Heat capacity at 300 K, by material and method

### rock-salt LaP (Fm-3m)
| source | value | notes |
|---|---|---|
| PET-OMAD-S (machine-learned potential) | 49.56 J/(K mol LaP) | calculated |
| r2SCAN, quasi-harmonic to first order, at constant pressure, with the electrons' part, if any | 47.8 J/(K mol LaP) | calculated |
| GGA-PBEsol | 47.78 J/(K mol LaP) | calculated |
| DFT-LDA | 47.66 J/(K mol LaP) | calculated |
| r2SCAN meta-GGA | 47.66 J/(K mol LaP) | calculated |
| PBEsol, quasi-harmonic to first order, at constant pressure, with the electrons' part, if any | 47.8 J/(K mol LaP) | calculated |
| lab | 44.36 J/(mol K) | heat capacity, single crystal, 300 K, relaxation calorimetry |

### bixbyite Gd2O3
| source | value | notes |
|---|---|---|
| r2SCAN meta-GGA | 105 J/(K mol Gd2O3) | calculated |
| lab | 106.7 J/(mol K) | heat capacity, 298.15 K, evaluated compilation |
| lab | 105.5 J/(mol K) | heat capacity, 298.15 K |

### Be2SiO4 (R-3)
| source | value | notes |
|---|---|---|
| r2SCAN, quasi-harmonic to first order, at constant pressure, with the electrons' part, if any | 95.9 J/(K mol Be2SiO4) | calculated |
| first-order quasi-harmonic phonons in HSE06 (with r2SCAN's k-mesh correction) | 95.9 J/(K mol Be2SiO4) | calculated |
| lab | 22.341 cal/(mol K) | heat capacity, phenacite, 298 K |

### Mo (Im-3m)
| source | value | notes |
|---|---|---|
| GGA-PBE | 23.92 J/(K mol Mo) | calculated |
| r2SCAN meta-GGA | 23.72 J/(K mol Mo) | calculated |
| PET-OMAD-S (machine-learned potential) | 23.44 J/(K mol Mo) | calculated |
| GGA-PBEsol | 23.79 J/(K mol Mo) | calculated |
| DFT-LDA | 23.75 J/(K mol Mo) | calculated |
| lab | 24.1 J/(mol K) | heat capacity, 298.15 K, evaluated compilation |
| lab | 24 J/(mol K) | heat capacity, bcc, 298 K |
| lab | 24.5 J/(mol K) | heat capacity, 273 to 373 K, mean over range |

### rock-salt HfN (Fm-3m)
| source | value | notes |
|---|---|---|
| r2SCAN, quasi-harmonic to first order, at constant pressure, with the electrons' part, if any | 41 J/(K mol HfN) | calculated |
| GGA-PBE | 40.9 J/(K mol HfN) | calculated |
| r2SCAN meta-GGA | 40.54 J/(K mol HfN) | calculated |
| PET-OMAD-S (machine-learned potential) | 39.4 J/(K mol HfN) | calculated |
| GGA-PBEsol | 40.02 J/(K mol HfN) | calculated |
| lab | 40.4 J/(mol K) | heat capacity |
| lab | 39.4 J/(mol K) | heat capacity, 298.15 K |

### beta-CdP2 (P43212)
| source | value | notes |
|---|---|---|
| r2SCAN, quasi-harmonic to first order, at constant pressure, with the electrons' part, if any | 66 J/(K mol CdP2) | calculated |
| lab | 68.19 J/(mol K) | heat capacity, 300 K |

### FeAs2 (Pnnm)
| source | value | notes |
|---|---|---|
| GGA-PBEsol | 67.92 J/(K mol FeAs2) | calculated |
| PET-OMAD-S (machine-learned potential) | 68.58 J/(K mol FeAs2) | calculated |
| r2SCAN meta-GGA | 67.92 J/(K mol FeAs2) | calculated |
| lab | 17.8 cal/(mol K) | heat capacity, single crystal, 283 to 373 K, constant value given for the temperature range |
| lab | 74.1 J/(mol K) | heat capacity, 323 K |
| lab | 70.83 J/(mol K) | heat capacity, loellingite, 298 K |

### delafossite CuFeO2 (R-3m)
| source | value | notes |
|---|---|---|
| r2SCAN+U, quasi-harmonic to first order, at constant pressure, with the electrons' part, if any | 79.6 J/(K mol CuFeO2) | calculated |
| lab | 80 J/(mol K) | heat capacity, 298 K |
| lab | 19.13 cal/(mol K) | heat capacity, 298 K |

### fluorite-type CoSi2 (Fm-3m)
| source | value | notes |
|---|---|---|
| GGA-PBEsol | 64.62 J/(K mol CoSi2) | calculated |
| r2SCAN meta-GGA | 64.23 J/(K mol CoSi2) | calculated |
| first-order quasi-harmonic phonons in HSE06 (with r2SCAN's k-mesh correction) | 64.5 J/(K mol CoSi2) | calculated |
| PET-OMAD-S (machine-learned potential) | 63.69 J/(K mol CoSi2) | calculated |
| r2SCAN, quasi-harmonic to first order, at constant pressure, with the electrons' part, if any | 64.8 J/(K mol CoSi2) | calculated |
| lab | 65.47 J/(mol K) | heat capacity, 298.15 K |
| lab | 15.62 cal/(mol K) | heat capacity, 293 K |

### CoCO3 (R-3c)
| source | value | notes |
|---|---|---|
| r2SCAN+U | 78 J/(K mol CoCO3) | calculated |
| lab | 80.1 J/(mol K) | heat capacity, 298 K |

### fcc Ca (Fm-3m)
| source | value | notes |
|---|---|---|
| DFT-LDA | 25.5 J/(K mol Ca) | calculated |
| GGA-PBEsol | 25.6 J/(K mol Ca) | calculated |
| PET-OMAD-S (machine-learned potential) | 24.82 J/(K mol Ca) | calculated |
| GGA-PBE | 25.69 J/(K mol Ca) | calculated |
| r2SCAN meta-GGA | 25.48 J/(K mol Ca) | calculated |
| lab | 25 J/(mol K) | heat capacity, 273 to 373 K, mean over range |
| lab | 25.31 J/(mol K) | heat capacity, α, 298.15 K |

### α-Ti
| source | value | notes |
|---|---|---|
| PET-OMAD-S (machine-learned potential) | 23.33 J/(K mol Ti) | calculated |
| GGA-PBEsol | 24.31 J/(K mol Ti) | calculated |
| r2SCAN, quasi-harmonic to first order, at constant pressure, with the electrons' part, if any | 24.1 J/(K mol Ti) | calculated |
| r2SCAN meta-GGA | 24.1 J/(K mol Ti) | calculated |
| lab | 25.06 J/(mol K) | heat capacity, α, hcp, 293 K |
| lab | 6 cal/(mol K) | heat capacity, 298 K |
| lab | 25 J/(mol K) | heat capacity, α (hcp), 298 K |